cubic Au [Fm-3m], at p = 12 GPa by PET-OMAD-S (machine-learned potential) → mean linear thermal expansivity at 300 K 10.82 10⁻⁶/K, heat-capacity-weighted average of the mode Grüneisen parameters at 300 K 2.870, C<sub>p</sub> at 300 K 25.02 J/(mol K), entropy at 298.15 K 43.74 J/(mol K) [experiment: Au (Fm-3m) at ambient pressure: linear thermal expansion coefficient = 14.3 10⁻⁶/K (298 K), heat capacity = 25.6 J/(mol K) (300 K); Au (fcc, Fm-3m) at ambient pressure: Grüneisen parameter = 3.03, standard entropy = 47.4 J/(mol K) (298.15 K)]
diamond cubic Si [Fd-3m] by PBEsol → mean linear thermal expansivity at 300 K 2.252 10⁻⁶/K, heat-capacity-weighted average of the mode Grüneisen parameters at 300 K 0.384, C<sub>p</sub> at 300 K 19.98 J/(mol K), entropy at 298.15 K 19.67 J/(mol K) [experiment: linear thermal expansion coefficient = 2.56 10⁻⁶/K (diamond), Grüneisen parameter = 0.44 (diamond), heat capacity = 20 J/(mol K) (300 K), standard entropy = 18.8 J/(mol K) (298.15 K, evaluated compilation)]